Computed values

r²SCAN+rVV10 predicts that orthorhombic GeNbTe4 [Cmc21] has a resistivity times mean free path along worst axis of 56.0 ×10⁻¹⁶ Ω m².

r²SCAN+U predicts that orthorhombic RaPuO4 [Pbcm] has an energy above hull of 0.0 meV/atom and a density of 8.92 g/cm³.

DFT-HSE06 gives GaB3As3Sb [P3m1] a lowest optical phonon at the zone centre (negative if imaginary) of 66.40 cm⁻¹.

DFT-r2SCAN gives orthorhombic Sr4RhTaO8 [Cmmm] a bulk modulus of 142 GPa.

r²SCAN+rVV10 predicts that triclinic thallium carbodiimide (Tl2CN2) [P-1] has an electrons per atom (filled shells, N 2p) of 3.9 and a band centre from the valence band top (filled shells, N 2p) of -3.85 eV.

r²SCAN+U gives TlFe3(SO4)2(OH)6 [R-3m] (at 300 K) a frequency below which heat is carried (50%) of 46 cm-1 and a frequency below which heat is carried (90%) of 232 cm-1.

DFT-r2SCAN gives GdPS [Pnma] (at 600 K) a median speed (heat carriers along the best direction) of 2.0 km/s and a median lifetime (heat carriers along the best direction) of 6.0 ps.

DFT-r2SCAN predicts that the (100) surface of A15 Zr3Sn (terminated by a half layer of Zr over Zr2Sn) has an outer atoms move out from slab middle (Zr) of -0.12 Å.

DFT-r2SCAN gives orthorhombic RuO2F [Pnna] (at T = 300 K) a frequency below which heat is carried (50%) of 61 cm-1 and a frequency below which heat is carried (90%) of 166 cm-1.

r²SCAN+rVV10 gives hexagonal Hf(0001) with a hexagonal Ta2AlC(0001) overlayer a work of separation of 5.00 J/m², a shortest distance across of 3.03 Å and a contact potential of 0.40 eV.

PBEsol+DMFT gives a slab cut parallel to the (110) plane of HfPdCu (thickness of about 7 Å, with substitution of the outermost Cu by Mn) a largest lasting moment of a d shell in the paramagnet of 3.400 μB and a largest instantaneous moment of a d shell of 3.564 μB.

DFT-r2SCAN predicts that orthorhombic V5Ru6Pt [Immm] has a mean interband ε2 from 800 to 2500 nm of 56.

DFT-r2SCAN gives an excess electron self-trapped as a small polaron in monoclinic Bi6MgO8(SO4)2 [C2] a trapping energy of 0.18 eV, a level below conduction band of 1.68 eV, a distortion energy of 1.50 eV and a hopping barrier of 0.18 eV.

r²SCAN+U+rVV10 predicts that orthorhombic Tl2VBr2Cl4 [Immm] has a net magnetic moment of 0.00 μB per atom.

rMS-RPBEl predicts that tetragonal ScPt5As [P4/mmm] has a formation energy of -0.78 eV per atom.

DFT-r2SCAN predicts that monoclinic Cu2HfTeSe2 [C2/m] has an energy above hull of 49 meV/atom, a cohesive energy of 4.34 eV/atom, a density of 7.07 g/cm³ and a formation energy with spin-orbit coupling of -0.760 eV/atom.

PBEsol+DMFT gives tetragonal Ti5WRu4 [P4/mmm] (4 GPa) a largest lasting moment of a d shell in the paramagnet of 0.070 μB, a largest instantaneous moment of a d shell of 1.578 μB and a mass enhancement of the quasiparticles of 1.086.

r²SCAN with independent particles and G0W0's gap predicts that triclinic Hf7ZrO16 [P1] has a Abbe number of 53.8, a spread of the onset of absorption between polarisations of 0.08 eV, an electronic permittivity by independent particles of 4.29, a limiting solar efficiency of a film 500 nm thick of 0.0 % and an absorption coefficient at 230 nm of 0.00 per μm.

DFT-r2SCAN gives AgGaTeSe [Cc] a formation energy of -0.43 eV per atom.

DFT-r2SCAN gives orthorhombic ZrNbW [Imma] a states at the Fermi level of 1.01 per eV per atom.

r²SCAN+rVV10 gives cubic Ge(100) with a monoclinic MoO2(010) overlayer a shortest distance across of 1.86 Å and an interface dipole of 1.50 eV.

DFT-r2SCAN predicts that hexagonal MgRh6SiAs3 [P-6m2] has a permittivity at 633 nm (ε1) of 3.7 and a permittivity at 633 nm (ε2) of 19.

revPBE0 gives rhombohedral gallium(II) sulfide (GaS) [R-3m] (uniaxial strain ∥ [11-20]: -3%) a calculated band gap of 3.14 eV. When GaS (3-layer polytype, R-3m) is measured, the band gap is 2.55 eV (film, room-temperature photoluminescence).

DFT (LDA) gives hcp argon a volume of 29.3 Å³ per atom.